According to r2SCAN+U, Li3CrV2O6 in No. 12 has a maximum magnetic moment on an individual atom of 2.41 Bohr magnetons, a J_s of 0.00 T and an energetic preference for ferromagnetism over the lowest-lying alternative ordering of -56 meV per magnetic atom.
At the DFT-PBEsol level, CaAl2O(BO3)2 in No. 155 shows a volumetric mass density of 2.40 g/cc.
At the DFT-r2SCAN level, BaBiPo2Te in No. 129 shows a width of the photon-energy range with indefinite permittivity of 2.15 eV, a CIELAB chroma of 10, a color coordinate L* of 85, a color coordinate a* of -4, a CIELAB yellow-blue coordinate b* of 9 and a minimum plasma energy over polarizations of 0.11 eV.
At the PBE+D3(BJ) level, a sheet of HfSeTe in No. 164 (4L) shows a cleavage energy E_cl of 0.50 J m⁻².
According to DFT-r2SCAN, monoclinic FeGe has a transport spin polarisation P_t of 40 %, a lowest Drude plasma frequency in any crystal direction of 3.10 eV, a plasma frequency maximized over polarization directions of 5.77 eV, a ρλ of 13.5 10⁻¹⁶ Ω m², a ρλ figure of merit along the optimum axis of 8.6 10⁻¹⁶ Ω m² and a product of bulk resistivity and mean free path along the least favourable axis of 28.6 10⁻¹⁶ Ω m².
According to r2SCAN+rVV10, BaSiH6 in No. 166 has a volumetric mass density of 3.25 g/cc and a cohesive energy of 2.95 eV per atom.
According to DFT-r2SCAN, LuBiF6 in No. 11 has a volumetric mass density of 8.04 g/cc, an E_hull (compound itself excluded from the hull) of 6 meV atom⁻¹ and a cohesive energy of 4.98 eV per atom.
According to DFT-PBEsol, Nb2TcAl in No. 225 has a volumetric mass density of 8.06 g/cc and a D(E_F) of 1.02 per eV per atom.
According to DFT-PBEsol, ZnO in F-43m has an average lattice thermal conductivity at 300 K of 53.35 W m⁻¹ K⁻¹ and a Tr(κ_L)/3 at 300 K with zero isotopic mass variance of 59.93 W m⁻¹ K⁻¹. As measured, ZnO (wurtzite, P63mc) has a thermal conductivity of 60 W/(m K) (300 K).
At the DFT-PBE level, Li8SnAs in No. 164 shows an average volume per atom of 17.3 A^3/atom.
At the DFT (LDA) level, B2 PdCu shows an average volume per atom of 12.6 A^3/atom. When it is measured, the volume is 13.34 Å³/atom (diffraction).
According to DFT-PBE, BaMg4Ge2 in No. 136 has a shear modulus of 27 GPa and a modulus of elasticity of 66 GPa.
At the optB86b-vdW level, LiOH in No. 129 shows an exfoliation energy normalised by in-plane area of 19.8 meV/Å^2.
At the DFT-r2SCAN level, Th2RuSi3 in No. 20 shows a net magnetic moment μ of 0.00 μB per atom.
According to PET-OMat-S (machine-learned potential), GaAl3Sb2As2 in P-4m2 has a lowest ω_opt(Γ) (< 0 if imaginary) of 53.94 1/cm.
At the DFT-PBEsol level, HfMo2 in No. 227 (remark: without LO-TO splitting) shows a top zone-centre optical mode of 346 1/cm.
At the DFT-PBE level, AlYO3 in No. 156 shows an average volume per atom of 12.7 A^3/atom. When AlYO3 (P63/mmc) is measured, the volume is 12.34 Å³/atom (diffraction).
At the DFT-r2SCAN level, BeIn2F4 in Pnma shows a calculated Kane energy at the minimum direct band gap of 0.19 eV.
At the DFT-PBE level, ZrW2 in Fd-3m shows a volumetric mass density of 13.58 g/cc, an E_hull (compound itself excluded from the hull) of -145 meV atom⁻¹, a cohesive energy of 7.81 eV per atom and a D(E_F) of 0.44 per eV per atom. In experiments on it, the density is 14.31 g/cm³ (Cu2Mg type).
According to DFT-PBEsol, Rh2TaSn in No. 139 has a volumetric mass density of 13.26 g/cc and a D(E_F) of 0.87 per eV per atom.
At the DFT-r2SCAN level, BaCaCu in No. 63 shows an average volume per atom of 36.5 A^3/atom.
According to optB86b-vdW, Ti2PNCl2 in No. 164 has an average volume per atom of 16.2 A^3/atom.
According to DFT-r2SCAN, Ba2H3PO4(HPO3)2 in No. 1 has a net magnetic moment μ of 0.00 μB per atom.
According to DFT-r2SCAN, BaMn2GeAs in No. 123 has an average volume per atom of 22.7 A^3/atom.